First-principles data

## half-Heusler CePtBi
r²SCAN+rVV10 results
S<sub>vib</sub>(50 K): 24.3 J/(mol K)
S<sub>vib</sub>(100 K): 61.5 J/(mol K)
S<sub>vib</sub>(200 K): 108.9 J/(mol K)
S<sub>vib</sub>(298 K): 137.7 J/(mol K)
S<sub>vib</sub>(600 K): 189.6 J/(mol K)
S<sub>vib</sub>(1000 K): 227.7 J/(mol K)

## AgAu<sub>2</sub>SnTe<sub>4</sub> (I-42m, tetragonal)
r²SCAN+rVV10 results
energy above the convex hull: 89 meV/atom
cohesion energy: 3.09 eV/atom
total density of states (TDOS) at E<sub>F</sub>: 0.44 per eV per atom
bare Sommerfeld coefficient: 8.32 mJ/(mol K²)
density: 7.45 g cm⁻³
formation energy with SOC: -0.052 eV/atom

## RhBi (P213)
PET-OMat, harmonic, on a structure that the potential relaxed and DFT didn't results
upper-to-lower edge frequency ratio of the lowest phonon band gap (machine-learning potential, 1 if no gap): 1
zero-point energy from a machine-learned potential: 16.6 meV/atom
vibrational entropy at 298 K by a learned potential: 96.0 J/(mol K)

## TiPtAu2 (Cmcm)
PBEsol+DMFT results
Sommerfeld coefficient: 8.692 mJ/(mol K²)

## KCu<sub>2</sub>(SO<sub>4</sub>)<sub>2</sub>(OH)<sub>2</sub> (C2/m, monoclinic)
r2SCAN meta-GGA results
molar heat capacity at constant volume at 50 K: 56 J/(mol K)
molar heat capacity at constant volume at 100 K: 122 J/(mol K)
molar heat capacity at constant volume at 200 K: 211 J/(mol K)
molar heat capacity at constant volume at 298 K: 267 J/(mol K)
molar heat capacity at constant volume at 600 K: 352 J/(mol K)
molar heat capacity at constant volume at 1000 K: 388 J/(mol K)

## CsDyS<sub>2</sub> (R-3m, rhombohedral)
r²SCAN+rVV10 results
S<sub>vib</sub>(50 K): 22.8 J/(mol K)
S<sub>vib</sub>(100 K): 58.4 J/(mol K)
S<sub>vib</sub>(200 K): 113.2 J/(mol K)
S<sub>vib</sub>(298 K): 150.0 J/(mol K)
S<sub>vib</sub>(600 K): 217.6 J/(mol K)
S<sub>vib</sub>(1000 K): 268.0 J/(mol K)

## a-BN (atomic ratio B:N = 71:29, 2.458 g/cc)
r²SCAN+rVV10 results
remark: a learned potential made the glass
vibrational entropy (300 K): 0.833 k_B per atom
ZPE: 135 meV/atom

## MgZr<sub>3</sub>C (Pm-3m, cubic)
r2SCAN meta-GGA results
energy above the convex hull: 47 meV/atom
cohesion energy: 5.69 eV/atom
total density of states (TDOS) at E<sub>F</sub>: 0.48 per eV per atom
bare Sommerfeld coefficient: 5.65 mJ/(mol K²)
density: 5.30 g cm⁻³

## Ni<sub>2</sub>BiTe (Pbcm, orthorhombic)
r2SCAN meta-GGA results
energy above the convex hull: 35 meV/atom
cohesion energy: 3.55 eV/atom
total density of states (TDOS) at E<sub>F</sub>: 0.57 per eV per atom
bare Sommerfeld coefficient: 5.36 mJ/(mol K²)
density: 10.07 g cm⁻³
formation energy with SOC: -0.050 eV/atom

## YNi<sub>4</sub>Cu (P-6m2, hexagonal)
r2SCAN meta-GGA results
energy above the convex hull: 2 meV/atom
cohesion energy: 4.71 eV/atom
total density of states (TDOS) at E<sub>F</sub>: 0.80 per eV per atom
bare Sommerfeld coefficient: 11.34 mJ/(mol K²)
density: 7.97 g cm⁻³

## Co3MgC (Pm-3m), on the lattice of Co3ZnC
PBEsol+DMFT results
Sommerfeld coefficient: 19.480 mJ/(mol K²)

## CMo<sub>2</sub> (P-3m1, trigonal)
PBEsol+DMFT results
Sommerfeld coefficient: 3.633 mJ/(mol K²)
lab value: CMo2 (Pbcn): Sommerfeld coefficient = 5.61 mJ/(mol K²) (at a low temperature, from the heat capacity, on a polycrystal)

## Y6GeSi2Te3 (C2/m)
r²SCAN+rVV10 results
energy above the convex hull: 11 meV/atom
cohesion energy: 5.29 eV/atom
total density of states (TDOS) at E<sub>F</sub>: 0.11 per eV per atom
bare Sommerfeld coefficient: 3.2 mJ/(mol K²)
density: 5.29 g cm⁻³
formation energy with SOC: -1.346 eV/atom

## YCoPdSi<sub>2</sub> (I-4m2, tetragonal)
r2SCAN meta-GGA results
energy above the convex hull: 25 meV/atom
cohesion energy: 5.30 eV/atom
total density of states (TDOS) at E<sub>F</sub>: 0.42 per eV per atom
bare Sommerfeld coefficient: 4.95 mJ/(mol K²)
density: 6.45 g cm⁻³

## La<sub>6</sub>P<sub>2</sub>N (P2<sub>1</sub>/c, monoclinic)
r²SCAN+rVV10 results
energy above the convex hull: 44 meV/atom
cohesion energy: 5.27 eV/atom
total density of states (TDOS) at E<sub>F</sub>: 0.72 per eV per atom
bare Sommerfeld coefficient: 15.30 mJ/(mol K²)
density: 6.12 g cm⁻³

## CoNi<sub>2</sub>Te<sub>2</sub>(010) (Ibam, orthorhombic), 10.4 Å thick layer
PBEsol+DMFT results
Sommerfeld coefficient: 14.895 mJ/(mol K²)